Simulation summary

Al2GaZn5 [Immm, no. 71] by r²SCAN → E above hull 118 meV/atom, E_coh 2.05 eV/atom, electronic density of states at the Fermi level N(EF) 0.31 per eV per atom, bare electronic specific heat coefficient γ 5.92 mJ/(mol K²), D_calc 5.90 g cm⁻³
La3MnGa5O14 [P321] by r2SCAN+U → CV,m at 50 K 80 J/(mol K), CV,m at 100 K 200 J/(mol K), CV,m at 200 K 354 J/(mol K), CV,m at 298 K 439 J/(mol K), CV,m at 600 K 531 J/(mol K), CV,m at 1000 K 557 J/(mol K)
Tc2NiSr3O9 [P-3m1, no. 164] by r2SCAN+U → E above hull 0.0 meV/atom, electronic density of states at the Fermi level N(EF) 0.21 per eV per atom, bare electronic specific heat coefficient γ 7.3 mJ/(mol K²), D_calc 6.00 g cm⁻³
Al5Ni2Sr [Immm, no. 71] by r²SCAN → E above hull 2 meV/atom, E_coh 4.14 eV/atom, electronic density of states at the Fermi level N(EF) 0.31 per eV per atom, bare electronic specific heat coefficient γ 5.92 mJ/(mol K²), D_calc 4.06 g cm⁻³
spinel magnesium scandium selenide (MgSc2Se4) by r²SCAN → entropy of lattice vibrations at 50 K 24.5 J/(mol K), entropy of lattice vibrations at 100 K 79.1 J/(mol K), entropy of lattice vibrations at 200 K 171.5 J/(mol K), entropy of lattice vibrations at 298 K 235.2 J/(mol K), entropy of lattice vibrations at 600 K 352.8 J/(mol K), entropy of lattice vibrations at 1000 K 441.0 J/(mol K)
tetragonal Ba2YCu3O6 [P4/mmm] by r²SCAN → CV,m at 50 K 60 J/(mol K), CV,m at 100 K 137 J/(mol K), CV,m at 200 K 220 J/(mol K), CV,m at 298 K 254 J/(mol K), CV,m at 600 K 286 J/(mol K), CV,m at 1000 K 294 J/(mol K)
PdYBaS3 [Cmcm, no. 63] by r²SCAN → E above hull 90 meV/atom, E_coh 5.04 eV/atom, electronic density of states at the Fermi level N(EF) 0.61 per eV per atom, bare electronic specific heat coefficient γ 8.64 mJ/(mol K²), D_calc 5.04 g cm⁻³
trigonal barium disilicide (BaSi2) by r²SCAN → E above hull 31 meV/atom, E_coh 4.22 eV/atom, electronic density of states at the Fermi level N(EF) 0.28 per eV per atom, bare electronic specific heat coefficient γ 1.95 mJ/(mol K²), D_calc 4.20 g cm⁻³ [experiment: density 4.26 g/cm³ (high-pressure form, EuGe2 type)]
PtCo4Sc5 [P4/mmm, no. 123] by r²SCAN → E above hull 19 meV/atom, E_coh 4.99 eV/atom, electronic density of states at the Fermi level N(EF) 0.35 per eV per atom, bare electronic specific heat coefficient γ 8.3 mJ/(mol K²), D_calc 6.81 g cm⁻³, formation energy with SOC -0.507 eV/atom
Ni3Pd [P63/mmc, no. 194] by PBEsol+DMFT → Sommerfeld coefficient γ 121.24 mJ/(mol K²)
silver telluride (Ag2Te) [P212121, no. 19] by GGA-PBEsol → lowest optical-branch frequency at the BZ center (negative for an imaginary mode) 26.36 1/cm, mean coefficient of linear thermal expansion at room temperature 17.80 ×10⁻⁶ K⁻¹, thermodynamic Grüneisen parameter γth at room temperature 1.919, constant-pressure heat capacity at room temperature 75.60 J/(mol K), standard entropy at 298.15 K 144.39 J/(mol K) [experiment: Ag2Te (P21/c): heat capacity 20.9 cal/(mol K) (298 K); Ag2Te (SOL-A (low-temperature), P21/c): standard entropy 36.7 cal/(mol K) (298 K)]
AuSn in which gallium replaces 4 of 10 tin atoms by r²SCAN → ΔV/V on formation from the elements 1.80 %, formation enthalpy -0.1833 eV/atom, E_hull (compound itself excluded from the hull) 0.0197 eV/atom
V2MoTe6 [C2/m] by PBEsol+DMFT → Sommerfeld coefficient γ 6.795 mJ/(mol K²)
TiNiAl2 [P4/mmm] by GGA-PBEsol → lowest optical-branch frequency at the BZ center (negative for an imaginary mode) 152.0 1/cm, mean coefficient of linear thermal expansion at room temperature 11.60 ×10⁻⁶ K⁻¹, thermodynamic Grüneisen parameter γth at room temperature 1.779, constant-pressure heat capacity at room temperature 92.04 J/(mol K), standard entropy at 298.15 K 103.48 J/(mol K)
orthorhombic palladium diselenide (PdSe2) [Pbca, no. 61] by r2SCAN+rVV10 → CV,m at 50 K 24.6 J/(mol K), CV,m at 100 K 48.9 J/(mol K), CV,m at 200 K 66.0 J/(mol K), CV,m at 298 K 70.5 J/(mol K), CV,m at 600 K 73.8 J/(mol K), CV,m at 1000 K 74.4 J/(mol K)
Ni2LiP2 [I4/mmm, no. 139] by r²SCAN → CV,m at 50 K 16.0 J/(mol K), CV,m at 100 K 53.5 J/(mol K), CV,m at 200 K 95.0 J/(mol K), CV,m at 298 K 109.5 J/(mol K), CV,m at 600 K 120.5 J/(mol K), CV,m at 1000 K 123.0 J/(mol K)
ErOF [R-3m] by r²SCAN → CV,m at 50 K 10.5 J/(mol K), CV,m at 100 K 28.2 J/(mol K), CV,m at 200 K 51.3 J/(mol K), CV,m at 298 K 61.5 J/(mol K), CV,m at 600 K 71.1 J/(mol K), CV,m at 1000 K 73.5 J/(mol K)
Cr2Ca3Si3O12 [Ia-3d, no. 230] by r2SCAN+U → entropy of lattice vibrations at 50 K 6 J/(mol K), entropy of lattice vibrations at 100 K 42 J/(mol K), entropy of lattice vibrations at 200 K 160 J/(mol K), entropy of lattice vibrations at 298 K 278 J/(mol K), entropy of lattice vibrations at 600 K 556 J/(mol K), entropy of lattice vibrations at 1000 K 792 J/(mol K) [experiment: standard entropy 320.8 J/(mol K) (298.15 K, heat capacity measured from 2 to 400 K)]
AgCuNi2Co2Al2 [Cmmm, no. 65] by PBEsol+DMFT → Sommerfeld coefficient γ 36.136 mJ/(mol K²)
full-Heusler SnCo2Sc by PBEsol+DMFT → Sommerfeld coefficient γ 37.544 mJ/(mol K²)
MoSi3C4 [P3m1, no. 156] by PBEsol+DMFT → Sommerfeld coefficient γ 3.192 mJ/(mol K²)
PdSnTe3 [R-3m] by r2SCAN+rVV10, harmonic → r2SCAN ratio of the top to the bottom of the first phonon gap (1 if gapless) 1.05, r2SCAN ZPE 19.9 meV/atom, entropy of lattice vibrations at 298 K at the r2SCAN level 222.0 J/(mol K)
Ni2LaBaAs2 [P-3m1, no. 164] by r²SCAN → E above hull 44 meV/atom, E_coh 4.52 eV/atom, electronic density of states at the Fermi level N(EF) 0.33 per eV per atom, bare electronic specific heat coefficient γ 4.68 mJ/(mol K²), D_calc 6.77 g cm⁻³
dihafnium silicide (Hf2Si) [I4/mcm, no. 140] by r²SCAN → E above hull 0.0 meV/atom, E_coh 6.59 eV/atom, electronic density of states at the Fermi level N(EF) 0.38 per eV per atom, bare electronic specific heat coefficient γ 2.70 mJ/(mol K²), D_calc 11.51 g cm⁻³, formation energy with SOC -0.791 eV/atom [experiment: density 11.7 g/cm³ (C16, X-ray density), formation enthalpy -190 kJ/mol (298 K)]